Calculated properties

## tin arsenide (SnAs2) (space group Pbam)
r2SCAN+rVV10 results
V/N: 27.1 A^3/atom

## Pt7Cu (space group Fm-3m), -2% uniaxial strain along [111]
DFT (r2SCAN) results
V/N: 14.8 A^3/atom
experiment: unstrained Pt7Cu (Fm-3m): volume 14.77 Å³/atom (diffraction)

## iron aluminum vanadium silicide (Fe6Al3VSi2) (space group Cmmm)
hybrid DFT (HSE06) results
V/N: 10.8 A^3/atom

## barium calcium tin sulfide (Ba2CaSnS4) (space group P2/m)
DFT (r2SCAN) results
V/N: 28.4 A^3/atom